Calculated properties

[r2SCAN] Ca2Au4Zn5 [Fmmm]: formation energy = -0.5 eV per atom
[PBEsol] BaIn2O4 [No. 11]: formation energy = -2.0 eV per atom
[r2SCAN] Y4NiGa [No. 11]: states at the Fermi level = 0.78 per eV per atom
[r2SCAN+rVV10] NH4Al(BH4)4 [Fddd]: mean Bader charge (N) = -1.16 e, mean Bader charge (H) = -0.42 e, mean Bader charge (Al) = 2.46 e, mean Bader charge (B) = 1.80 e
[r2SCAN] K3Ca2SbO6 [No. 12]: quadrupole coupling size (Sb) = 25.3 MHz, highest NQR line (Sb) = 7.58 MHz
[r2SCAN] β-Ga2O3(100) with a V overlayer: interface energy = -4.28 J/m²
[r2SCAN] Pa2CH2 [No. 164]: states at the Fermi level = 0.51 per eV per atom
[r2SCAN] Hf4CTe5 [No. 12]: states at Fermi level with spin-orbit coupling = 0.49 per eV per atom
[r2SCAN+rVV10] In4GeSb2Te [No. 121]: field gradient Vzz (Te) = -3.84 ×10²¹ V/m², field gradient's asymmetry (Te) = 0.00
[r2SCAN + spin-orbit coupling] TaMnB3 [No. 63]: orbital moments (spins along a, Ta) = -0.003 μB, orbital moments (spins along a, Mn) = 0.037 μB
[r2SCAN+U+rVV10 shifted to the HSE06 gap] C5H6N2NiO6 [No. 2]: onset of direct absorption at 1 per μm = 5.11 eV, theoretical onset above band gap = 0.52 eV, onset of direct absorption at 10 per μm = 5.34 eV, direct absorption at 589 nm = 0.00 per μm, efficiency of an ideal solar cell 0.5 μm thick by direct absorption = 0.0 %
[r2SCAN] Y2TiIr4P3 [P-4m2]: states at the Fermi level per eV per atom of its element (Y 4d) = 0.71, states at the Fermi level per eV per atom of its element (Ti 3d) = 1.44, states at the Fermi level per eV per atom of its element (Ir 5d) = 0.34, states at the Fermi level per eV per atom of its element (P 3p) = 0.26
[PBEsol] MgNb2Rh3 [No. 123]: formation energy = -0.4 eV per atom
[r2SCAN + spin-orbit coupling] Na3VSe4 [No. 215]: valence split off energy = 0.17 eV, valence spin splitting = 0.00 meV, conduction spin splitting = 0.00 meV
[r2SCAN] Cu2SnS3 [No. 44]: volume = 20 Å³ per atom; vs measured: Cu2SnS3 (Cc): volume = 20.06 Å³/atom (293 K, diffraction)
[vdW-DF-cx] Re2O7 [P212121]: formation energy = -1.6 eV per atom; vs measured: formation enthalpy = -1245 kJ/mol, or -1.434 eV/atom (298 K)
[r2SCAN] La6PtO12 [R-3]: mean phonon frequency = 276 cm-1, Debye temperature of the mean phonon frequency = 529 K, widest phonon gap = 23 cm-1, zero point energy = 51.3 meV/atom, isochoric specific heat at 298 K = 0.327 J/(g K)
[HSE06] GaP, H_{i}: transition level above valence band (+1/-1) = 1.37 eV, transition level below conduction band (+1/-1) = 0.89 eV
[r2SCAN] ScPt9Sn2 [P4/mmm], neutral Sc-on-Sn antisite, 24-atom cell: mean outward shift of the defect site's first shell of neighbours = -0.019 Å, largest shift of a host atom = 0.030 Å
[r2SCAN] Sr3CrN4 [No. 61]: formation energy = -1.1 eV per atom
[r2SCAN+rVV10 shifted to the HSE06 gap] ordered Sn0.5Ge0.5Te [No. 166]: refractive index at long wavelengths = 7.55, electronic permittivity = 56.9, refractive index at 589 nm = 3.38, birefringence at long wavelengths = 0.082, birefringence at 589 nm = 0.048, onset of direct absorption at 1 per μm = 0.49 eV
[r2SCAN] PbCd5O4(BO3)2 [No. 62]: density = 6.94 g/cm³, energy above competing phases = 1 meV/atom, cohesive energy = 4.35 eV/atom
[r2SCAN] Li11CuMo6O24(010) surface [No. 1]: surface energy = 0.5 J/m²
[PBEsol] L12 Fe3Ge, 120° spin configuration: mean distance to the nearest neighbour = 2.534 Å